Values from experiment

## Dy2Ru2O7 (pyrochlore, Fd-3m, 88 atoms per cell)
Experimental results
volume of the unit cell: 1053 Å³, or 11.97 Å³ per atom

## C6I2F3 (P21212, 44 atoms per cell, 110 K, diffraction)
Experimental results
volume of the unit cell: 808.7 Å³, or 18.38 Å³ per atom

## Sc2CrC3 (Pbam, Z = 4, diffraction)
Experimental results
volume of the unit cell: 268.1 Å³, or 11.17 Å³ per atom

## Ca2Ge3Pd (P6/mmm, Z = 2, diffraction)
Experimental results
volume of the unit cell: 261.8 Å³, or 21.82 Å³ per atom

## Sr2VO4 (I4/mmm, 14 atoms per cell, powder, 280 K, high-resolution synchrotron XRD)
Experimental results
volume of the unit cell: 184.7 Å³, or 13.19 Å³ per atom

## BiB3O6 (C2, Z = 2, diffraction)
Experimental results
volume of the unit cell: 222.7 Å³, or 11.13 Å³ per atom

## CoS (NiAs type, P63/mmc, Z = 2)
Experimental results
volume of the unit cell: 50.97 Å³, or 12.74 Å³ per atom

## RbCuO2 (Cmcm, 16 atoms per cell, diffraction)
Experimental results
volume of the unit cell: 312 Å³, or 19.50 Å³ per atom

## LaAl3 (P63/mmc, Z = 2, powder, X-ray diffraction)
Experimental results
volume of the unit cell: 177.2 Å³, or 22.14 Å³ per atom

## InN (zincblende, F-43m, Z = 4, 298 K)
Experimental results
volume of the unit cell: 125 Å³, or 15.62 Å³ per atom

## Ba(Si3N4)2 (Imm2, 30 atoms per cell, powder X-ray diffraction)
Experimental results
volume of the unit cell: 358.4 Å³, or 11.95 Å³ per atom